Computed values

At the r2SCAN level, PbCdUO₆ (lead cadmium uranium oxide) [Pmma] shows a volume of 14 Å³/atom.
At the r2SCAN level, the Zr-Fe-Ag compound Zr₅Fe₄Ag [P4/mmm] shows a C11 of 212 GPa, a C12 of 69.4 GPa, a C13 of 81.1 GPa, a C33 of 192 GPa, a C44 of 30.5 GPa and a C66 of 35.8 GPa.
At the HSE06 level, gold substituting for copper in Cu-Al compound CuAl₇ [P4/mmm] (1 in 4) (remark: doubtful: it includes the strain energy of another functional's geometry) shows an energy of substitution of -0.3 eV.
According to optB88-vdW, rock-salt InN [Fm-3m] (-3% uniaxial strain along [110]) (remark: without LO-TO splitting) has a highest phonon wavenumber at q = 0 (without LO–TO splitting) of 300 1/cm. In the lab, InN (F-43m) shows a highest zone-centre phonon of 457 cm⁻¹ (film, Raman scattering).
At the LDA level, lead metatantalate [P4/mmm] shows an elastic stiffness coefficient c33 of 430.2 GPa, an elastic stiffness coefficient c44 of 56.27 GPa, a ν_VRH of 0.318, a speed of sound (longitudinal, polycrystalline) of 6.235 km/s, a S-wave velocity of the polycrystalline material of 3.224 km/s and a Debye temperature from elastic constants of 451.2 K.
At the r2SCAN level, Hf6CoBi2 [P-62m] shows an average Bader volume of Hf of 18.2 Å³, an average Bader volume of Co of 20.5 Å³ and an average Bader volume of Bi of 30.6 Å³.
At the r2SCAN level, NdMn₆Ge₆ (neodymium manganese germanide) [P6/mmm] shows a shear modulus μ of 86 GPa.
At the r2SCAN level, ScTiAg4Al2 [P4/mmm] shows an imaginary dielectric function ε_2 (interband only) at 3 eV of 17 and an imaginary dielectric function ε_2 (interband only) at 5 eV of 8.4.